DFT results

Crystal, Symmetry, Case, Theory, Computed E_gap [eV], lab value
V5TiC6, C2/m, -, r2SCAN, 0.00, -
triiron silicide, Immm, -, r2SCAN, 0.00, "Fe3Si (Fm-3m): band gap = 0 eV (metallic, no gap)"
MgBe2As2, P-3m1, -, HSE06, 0.96, -
NiCoB2, Amm2, at p = 8 GPa, HSE12s, 0.00, -
RuCo3Mn4, Pmmm, -, r2SCAN, 0.00, -
hafnium disulfide, P2_1/m, -, HSE06, 1.96, "HfS2 (P-3m1): band gap = 2.06 eV (an indirect gap, at 20 K, by optical transmittance and thermoreflectance, on a single crystal)"
Cd2Pb2SrS3F4, C2, -, G0W0 with spin-orbit coupling, 3.31, -
ZrOSe, P4/nmm, -, HSE06, 1.39, -